La2Mg16Ga (R3m, rhombohedral) by r²SCAN (remark: metallic, and in good metals electrons carry most of the heat) => Pugh ratio (K/G) 1.21, longitudinal elastic wave velocity (vl) 5.68 km/s, transverse speed of sound 3.56 km/s, mean sound speed 3.92 km/s, Debye temperature (ΘD) 403 K, lower limit of lattice thermal conductivity 0.85 W m⁻¹ K⁻¹
C10H4Fe2O7S (P-1, triclinic) by HSE06 => calculated Eg (direct) 3.67 eV, calculated SOC-corrected band gap 3.67 eV
VO(SeO3)·H2O (P-1, triclinic) by r2SCAN+U+rVV10 => layer exfoliation energy 31.8 meV/Å^2, E_exf per atom 68 meV atom⁻¹, exfoliation energy without layer relaxation 47.7 meV/Å^2, ionisation energy of the monolayer 5.56 eV
Ti2Pt2Cu2InAl (P-4m2, tetragonal) by r²SCAN => volume 15.1 Å³/atom
La6MoO12 (R-3, rhombohedral) by r²SCAN => magnitude of CQ(Mo) 3.09 MHz, Mo NQR frequency ν_NQR (highest line) 0.927 MHz
Zr2TiNb2N5 (I4mm, tetragonal), Se at the N position (next to 2 Nb and 4 Zr), 1/25 substitution by GAM (remark: doubtful: it includes the strain energy of another functional's geometry) => substitutional energy 4.24 eV
Na3Ga3GeO8 (R-3m) by r²SCAN => 4s-projected electron count per Ga site in the occupied bands 0.5, DOS-weighted average of E − E_VBM over occupied Ga 4s states -4.99 eV, 4p-projected electron count per Ga site in the occupied bands 0.7, DOS-weighted average of E − E_VBM over occupied Ga 4p states -3.00 eV, 4s-projected electron count per Ge site in the occupied bands 0.6, DOS-weighted average of E − E_VBM over occupied Ge 4s states -6.64 eV
BaSi2O5 (Pnma) by r2SCAN+D4 => total (electronic + ionic) dielectric constant 7.5 [observed: static permittivity = 6.7 (polycrystal, 92% dense, Hakki-Coleman resonator)]
La6Si2Te3S (C2/m) by r2SCAN+rVV10 => Bader volume averaged over La sites 24.1 Å³, Bader volume averaged over Si sites 36.5 Å³, Bader volume averaged over Te sites 42.3 Å³, Bader volume averaged over S sites 31.0 Å³
W3Mn2C (P4132, cubic) by r²SCAN => volume 13.3 Å³/atom
Ca2Au3GaGe4 (P-4m2, tetragonal) by r²SCAN => main component Vzz of the EFG tensor at Ca 1.41 ×10²¹ V/m², η of the EFG at Ca 0.16, magnitude of CQ(Ca) 1.39 MHz, Ca NQR frequency ν_NQR (highest line) 0.296 MHz, main component Vzz of the EFG tensor at Ga -5.56 ×10²¹ V/m², η of the EFG at Ga 0.00
Tl3MnBr5 (I4/mcm, tetragonal) by HSE06 => largest magnitude of the magnetisation integrated over one Mn-centred atomic sphere 4.41 μ_B
Tl5At3Br2 (C2/m, monoclinic) by r2SCAN+rVV10 => E_form -0.70 eV per atom
Sr2Mg2Pd (C2/c, monoclinic) by r²SCAN => shear modulus G 12.1 GPa, Young's modulus 31.8 GPa, Poisson ratio (ν) 0.32, theoretical density 3.64 g/cm3, incompressibility K 28.9 GPa, universal elastic anisotropy index 0.90
BaTe(100) [Fm-3m] with a Li2PdO2(001) [Immm] overlayer by r2SCAN+rVV10 with HSE06 band edges => band offset VBM(Li2PdO2) − VBM(BaTe) -1.17 eV, band offset CBM(Li2PdO2) − CBM(BaTe) 0.0315 eV
ordered Sr1.5Ca1.5Ag2 (Amm2, orthorhombic) by r²SCAN => plasma energy 3.02 eV, rms band velocity at the Fermi level 3.76 ×10⁵ m/s, electrical resistivity times electron MFP 22.3 ×10⁻¹⁶ Ω m², minimum unscreened plasma frequency 2.89 eV, max. plasma freq. 3.17 eV, resistivity scaling figure of merit ρλ for the best axis 21.6 ×10⁻¹⁶ Ω m²
Ta14NbAl (Cmmm, orthorhombic) by r²SCAN => ħω_p (intraband, unscreened) 4.65 eV, smallest principal Drude plasma energy ħω_p 3.70 eV, lowest volume plasmon energy Ep 21.43 eV, LSPR quality factor −ε′/ε″ (λ = 633 nm) 0.54, solar absorptance of an opaque sample 34 %, T_lum (film thickness 10 nm) 32 %
In2GeI8 (C2/m) by r2SCAN+rVV10 => electron DOS mass mde 0.67 mₑ, Nc at 300 K 1.4e+19 cm⁻³, energy separation between the two lowest conduction bands 0.37 eV, effective mass (holes) 1.4 mₑ, hole density-of-states effective mass 1.9 mₑ, Nv at 300 K 6.8e+19 cm⁻³
CrCl2 (Pnnm, orthorhombic), (100) slab, Cl termination above Cr by r2SCAN+U => specific surface energy 0.11 J m-2
β-KrF2 (P42/mnm) by r2SCAN+rVV10 => mh* (ab plane) 3.4 mₑ, c-axis hole mass mh,c 1.3 mₑ
Y3AlO6 (Cmc21, orthorhombic) by rev-vdW-DF2 => calculated largest energy gap near the Fermi level 4.495 eV, calculated gap between the highest occupied and lowest unoccupied levels 4.495 eV
Mg3Au2Ag (P4/mmm, tetragonal), using the Mg3Ir2Ag cell parameters by PBEsol => 300 K lattice-scattering resistivity in the basal plane 3.755 uOhm cm, phonon-induced electrical resistivity in the c direction at 300 K 4.011 uOhm cm, electron-phonon coupling constant λ 0.219, electron mean free path at 300 K 26.40 nm
Ga2O3, Ti migration by the interstitial mechanism, β-phase, charge +2 by CCSD(T) embedded in RPA+ (remark: In r2SCAN a form with the displaced host atom further from the guest, or the host further rearranged, lies up to 0.2 eV below the lowest compact form; In r2SCAN, at the highest saddle, a mostly filled level lies 0.21 eV above the host's conduction edge, so with that method's gap the defect may not hold this charge there; The program warned of excitonic_instability at the lowest form or on the highest hop, so an electronic state may not be the lowest; At the highest saddle the closed shell isn't the lowest electronic state; HSE06's gap at that k-point is only 0.41 eV in one structure, and the RPA is unsure at small gaps; HSE06's own value at that k-point differs by 0.38 eV from that with the cell's usual sampling, so the defect's levels disperse or its state differs; The program warned of excitonic_instability and gap_may_close; this method missed its lab check) => barrier height for migration in the [0 0 1] direction 1.49 eV
V2WAl (Ama2) by r²SCAN => plasma energy 2.80 eV, rms band velocity at the Fermi level 2.17 ×10⁵ m/s, electrical resistivity times electron MFP 14.7 ×10⁻¹⁶ Ω m², minimum unscreened plasma frequency 2.55 eV, max. plasma freq. 3.20 eV, resistivity scaling figure of merit ρλ for the best axis 11.8 ×10⁻¹⁶ Ω m²